## cubic TaO (space group No. 221)
r²SCAN results
permittivity at 633 nm (ε1): 2.4
permittivity at 633 nm (ε2): 19

## tetragonal SrCaNi2Si2 (space group No. 99)
PBEsol results
density of states within about 0.4 eV of the Fermi level: 0.696 states/eV per atom
highest zone-centre vibration of the computed cell: 332.9 cm⁻¹

## monoclinic W2MoAl8 (space group No. 12)
r²SCAN results
electrons per atom (filled shells, W 5d): 5.5
band centre from the Fermi level (filled shells, W 5d): -2.16 eV
electrons per atom (filled shells, Mo 4d): 5.8
band centre from the Fermi level (filled shells, Mo 4d): -2.52 eV
electrons per atom (filled shells, Al 3p): 2.1
band centre from the Fermi level (filled shells, Al 3p): -4.11 eV

## AgGaCr4S8 (space group F-43m)
r²SCAN results
mean Bader charge (Ag): 0.46 e
mean Bader charge (Ga): 1.33 e
mean Bader charge (Cr): 1.41 e
mean Bader charge (S): -0.93 e

## hexagonal LiDySn (space group No. 186)
r²SCAN results
states at the Fermi level: 0.18 per eV per atom

## hexagonal Mn6Ge2B (space group No. 189)
r²SCAN results
formation energy: -0.21 eV/atom

## monoclinic AlGa3N3Sb (space group No. 8)
HSE06 results
lowest optical phonon at the zone centre (negative if imaginary): 63.74 cm⁻¹

## tetragonal ordered InP0.75Sb0.25 (space group No. 121)
N12 results
elastic constant C13: 47.27 GPa
elastic constant C33: 88.39 GPa
elastic constant C44: 41.45 GPa
Poisson's ratio (Hill average): 0.280
Vickers hardness (empirical estimate): 4.743 GPa
longitudinal speed of sound in a polycrystal: 4.466 km/s

## trigonal Ni3BeSi2 (space group No. 164)
PBEsol results
net magnetic moment: 0.00 μB/atom

## rhombohedral Bi2ZnCoO6 (space group No. 146)
r²SCAN+U results
electrons per atom (filled shells, Co 3d): 7.1
band centre from the valence band top (filled shells, Co 3d): -2.59 eV
electrons per atom (filled shells, O 2p): 5.0
band centre from the valence band top (filled shells, O 2p): -3.14 eV

## LaNi2(100)/Y2Si2O7(110) interface
r²SCAN+rVV10 results
remark: this method failed a lab check: work of separation
work of separation: 1.17 J/m²

## orthorhombic Zr3Pt3Zn2Al (space group No. 38)
r²SCAN results
electrons per atom (filled shells, Zr 4d): 3.1
band centre from the Fermi level (filled shells, Zr 4d): -2.60 eV
electrons per atom (filled shells, Pt 5d): 9.0
band centre from the Fermi level (filled shells, Pt 5d): -4.08 eV
electrons per atom (filled shells, Zn 3d): 9.9
band centre from the Fermi level (filled shells, Zn 3d): -7.29 eV

## hexagonal-diamond Ge, relaxed from the hexagonal diamond structure
Tersoff (force field) results
volume: 22.6 Å³/atom
measured: Ge (Fd-3m): volume = 22.63 Å³/atom (298 K, diffraction)

## EuTaO4 (space group C2/c)
r²SCAN results
electron mass (at 12° from c): 9.1 m_e
electron mass (along b): 23 m_e
electron mass (at 12° from the normal to the bc plane): 27 m_e

## hexagonal YGaO3 (space group No. 185), Cu dopant on a Ga site (Cu_Ga), 1 of 6 replaced
optPBE-vdW results
calculated widest gap near the Fermi level: 2.170 eV
calculated gap between filled and empty levels: 0.703 eV

## phenakite-type BeP2N4, at 300 kelvin
r²SCAN results
median free path (heat carriers): 430 nm
median speed (heat carriers): 6.3 km/s
median lifetime (heat carriers): 52 ps

## monoclinic AgAlSeS (space group No. 9), Mg dopant on an Al site (Mg_Al), in the growth limit that most favours this defect
r²SCAN with HSE06 band edges results
formation energy with Fermi level at valence band top (charge 0): 1.44 eV
formation energy with Fermi level at valence band top (charge -1): 1.63 eV

## tetragonal Mg2Ir5AlP2 (space group No. 127)
r²SCAN results
field gradient's asymmetry (P): 0.36

## BaSi0.625Ge0.375O3 (space group No. 19), disordered solid solution
r²SCAN results
volume: 16.5 Å³/atom

## (010)-oriented orthorhombic ZnBeS2 surface (space group No. 31)
r²SCAN results
surface energy: 0.62 J/m2

## orthorhombic La2Cd4Zn2GaSn (space group No. 21)
r²SCAN results
remark: without LO-TO splitting
highest zone-center phonon frequency: 194 cm-1

## orthorhombic BiGe2Te4 (space group No. 63)
r²SCAN+rVV10 results
mean Bader charge (Bi): 0.73 e
mean Bader charge (Ge): 0.43 e
mean Bader charge (Te): -0.40 e

## orthorhombic Li2Tl3Br5 (space group No. 71)
r²SCAN+rVV10 results
nearest neighbours (Li–Br): 2.55 Å
nearest neighbours (Tl–Br): 3.37 Å

## CuSi2P3 (space group Imm2), -2% biaxial strain in the (100) plane
mBEEF results
calculated band gap: 0.00 eV